{"compound": "Sn2ZnBeAs4", "space_group": "I-42m", "method": "r2SCAN+rVV10", "rigidity modulus [GPa]": 41, "Young's modulus E [GPa]": 102}
{"compound": "BiTe2Br4", "space_group": "P-1", "method": "r2SCAN+rVV10", "rigidity modulus [GPa]": 5.2, "Young's modulus E [GPa]": 14.1, "Poisson's ratio (μ)": 0.36, "mass per unit volume [g/cm3]": 5.29, "bulk modulus [GPa]": 16.8, "Ranganathan–Ostoja-Starzewski anisotropy index": 1.3}
{"compound": "Ni3Y4Si", "space_group": "Pmm2", "method": "r²SCAN", "rigidity modulus [GPa]": 25.1, "Young's modulus E [GPa]": 68.2, "Poisson's ratio (μ)": 0.36, "mass per unit volume [g/cm3]": 5.60, "bulk modulus [GPa]": 79.8, "Ranganathan–Ostoja-Starzewski anisotropy index": 0.58}
{"compound": "Al20Ti2Ca", "space_group": "Fd-3m", "method": "r²SCAN", "rigidity modulus [GPa]": 58.4, "Young's modulus E [GPa]": 144, "Poisson's ratio (μ)": 0.23, "mass per unit volume [g/cm3]": 2.88, "bulk modulus [GPa]": 90.3, "Ranganathan–Ostoja-Starzewski anisotropy index": 0.34}
{"compound": "Fe2As3Se", "space_group": "Pm", "method": "r²SCAN", "rigidity modulus [GPa]": 93.3, "Young's modulus E [GPa]": 219, "Poisson's ratio (μ)": 0.17, "mass per unit volume [g/cm3]": 7.31, "bulk modulus [GPa]": 99.8, "Ranganathan–Ostoja-Starzewski anisotropy index": 1.7}
{"compound": "ZnAu8", "space_group": "Immm", "method": "r²SCAN", "rigidity modulus [GPa]": 14.8, "Young's modulus E [GPa]": 43.1, "Poisson's ratio (μ)": 0.45, "mass per unit volume [g/cm3]": 17.6, "bulk modulus [GPa]": 151, "Ranganathan–Ostoja-Starzewski anisotropy index": 1.2}
{"compound": "C54 TiSi2", "space_group": "Fddd", "experimental value": "shear modulus 116.9 GPa (single crystal, Hill average of Nakamura's measured elastic constants), Young's modulus 255.6 GPa (ceramic, 293 K, hot pressed, grain size 20-30 um)", "method": "r²SCAN", "rigidity modulus [GPa]": 123, "Young's modulus E [GPa]": 290}
{"compound": "Hf4C2AsSe", "space_group": "P-6m2", "method": "r²SCAN", "rigidity modulus [GPa]": 120, "Young's modulus E [GPa]": 294, "Poisson's ratio (μ)": 0.22, "mass per unit volume [g/cm3]": 11.7, "bulk modulus [GPa]": 175, "Ranganathan–Ostoja-Starzewski anisotropy index": 0.13}